When rhombohedral RhPt4 (R-3m) is calculated with DFT (r2SCAN), the maximum spin moment within an atomic sphere is 1.06 μ_B.

We ran DFT (r2SCAN) on tetragonal sodium iron arsenide (P4/nmm) and found that its maximum spin moment within an atomic sphere is 2.96 μ_B. In the lab, NaFeAs (P4/nmm) shows an ordered moment of 0.28 μB (powder, for Fe, 23Na NMR lineshape at low temperature).

When tetragonal Ac2CoFeO6 (P4/mmm) is calculated with r2SCAN+U, the maximum spin moment within an atomic sphere is 3.89 μ_B.

When tetragonal Ti2TaPd9 (P4/mmm) is calculated with DFT (r2SCAN), the maximum spin moment within an atomic sphere is 0.54 μ_B.

When orthorhombic lithium iron nitride (Ibam) is calculated with DFT (r2SCAN), the maximum spin moment within an atomic sphere is 2.97 μ_B.

When tetragonal MgCo2IrC (P4/mmm) is calculated with DFT (r2SCAN), the maximum spin moment within an atomic sphere is 1.40 μ_B and the E(best non-AM order) − E(best AM order) is -192 meV per magnetic atom.

When Ag2CoScF7 (Imma) is calculated with r2SCAN+U, the maximum spin moment within an atomic sphere is 2.62 μ_B, the mean spin-splitting energy over the uppermost 1 eV of the occupied bands is 0.010 eV, the avg. spin splitting (CBM to CBM + 1 eV) is 0.00 eV and the E(best non-AM order) − E(best AM order) is 0.0 meV per magnetic atom.

When monoclinic Sr7Os4O19 (C2/m) is calculated with DFT (r2SCAN), the maximum spin moment within an atomic sphere is 0.91 μ_B.

We ran DFT (r2SCAN) on monoclinic CoRh6Pd (C2/m) and found that its maximum spin moment within an atomic sphere is 2.27 μ_B.

We ran DFT (r2SCAN) on double perovskite Sr2GdSbO6 and found that its maximum spin moment within an atomic sphere is 6.84 μ_B, its mean spin-splitting energy over the uppermost 1 eV of the occupied bands is 0.019 eV, its avg. spin splitting (CBM to CBM + 1 eV) is 0.003 eV and its E(best non-AM order) − E(best AM order) is 0.0 meV per magnetic atom.

When monoclinic LaCoF7 (P2_1/c) is calculated with r2SCAN+U, the maximum spin moment within an atomic sphere is 0.89 μ_B and the E(best non-AM order) − E(best AM order) is -0.3 meV per magnetic atom.

When tetragonal Zr4MnPd (P4/mcc) is calculated with DFT (r2SCAN), the maximum spin moment within an atomic sphere is 3.16 μ_B.

We ran DFT (r2SCAN) on tetragonal VCr2Co5 (I4/mmm) and found that its maximum spin moment within an atomic sphere is 2.58 μ_B.

We ran DFT (r2SCAN) on Yb5Fe4Al17Si6 (P4/mmm) and found that its maximum spin moment within an atomic sphere is 0.59 μ_B.

We ran DFT (r2SCAN) on rhombohedral TlRu(SO4)2 (R-3) and found that its maximum spin moment within an atomic sphere is 0.64 μ_B.

When monoclinic BaCuFeF7 (Cc) is calculated with r2SCAN+U, the maximum spin moment within an atomic sphere is 4.02 μ_B and the E(best non-AM order) − E(best AM order) is -2.0 meV per magnetic atom.

We ran r2SCAN+U on tetragonal strontium cobalt vanadate (I4_1cd) and found that its maximum spin moment within an atomic sphere is 2.58 μ_B, its mean spin-splitting energy over the uppermost 1 eV of the occupied bands is 0.016 eV, its avg. spin splitting (CBM to CBM + 1 eV) is 0.014 eV and its E(best non-AM order) − E(best AM order) is 0.0 meV per magnetic atom.

We ran DFT (r2SCAN) on Cr3Pd12Al (P4/mmm) and found that its maximum spin moment within an atomic sphere is 3.45 μ_B.

We ran r2SCAN+U on monoclinic Li2CoCrO4 (P2/m) and found that its maximum spin moment within an atomic sphere is 2.39 μ_B.

When orthorhombic iron borate (Pnma) is calculated with r2SCAN+U, the maximum spin moment within an atomic sphere is 4.02 μ_B, the mean spin-splitting energy over the uppermost 1 eV of the occupied bands is 0.044 eV, the avg. spin splitting (CBM to CBM + 1 eV) is 0.012 eV and the E(best non-AM order) − E(best AM order) is 16 meV per magnetic atom. Experimentally, FeBO3 (R-3c) has an ordered moment of 4.7 μB (for Fe, 77 K).

We ran r2SCAN+U+rVV10 on monoclinic CaMnSn2Br8 (P2/m) and found that its maximum spin moment within an atomic sphere is 4.57 μ_B.

When tetragonal Mn3Pt4Ga (I4/mmm) is calculated with DFT (r2SCAN), the maximum spin moment within an atomic sphere is 4.07 μ_B.

When Ir2VGa (P4/mmm) is calculated with DFT (r2SCAN), the maximum spin moment within an atomic sphere is 0.70 μ_B.

We ran r2SCAN+rVV10 on 2H-tantalum ditelluride (P6_3/mmc) and found that its maximum spin moment within an atomic sphere is 0.45 μ_B.